Simulation summary

As measured, MgNb2O6 (Pbcn) has a highest zone-centre phonon of 906.8 cm⁻¹ (powder, doped, Raman). Within HSE06, MgNb$_2$O$_6$ (Pbcn) (remark: without LO-TO splitting) is found to have a highest-frequency Γ mode without LO–TO splitting of 930 1/cm.

Within Boltzmann equation in r²SCAN, MgSb2O6 (P42/mnm) is found to have a proportion of κ$_L$ due to wave-like phonon tunnelling at 300 K (Boltzmann equation, r2SCAN) of 1.03 %, a highest-to-lowest directional ratio of lattice thermal conductivity κ$_l$ at 300 K obtained by solving the BTE with r2SCAN force constants of 1.20, a lowest directional κ$_L$ at 300 K (r2SCAN, phonon BTE) of 27.52 W m-1 K-1, a mean relative spectral width of the phonon modes at 300 K from Boltzmann transport theory at the r²SCAN level of 0.71 % and an orientationally averaged κ$_{lat}$ at 300 K from r2SCAN of 29.33 W m-1 K-1.

BiSb$_2$Te$_4$ (R-3m) was studied in vdW-DF-cx, where its magnetic moment per atom equals 0.00 Bohr magnetons per atom.

Within r²SCAN+rVV10, In$_3$PTe$_3$ (Pmn2$_1$) is found to have an energy spacing of the two uppermost valence bands of 0.01 eV.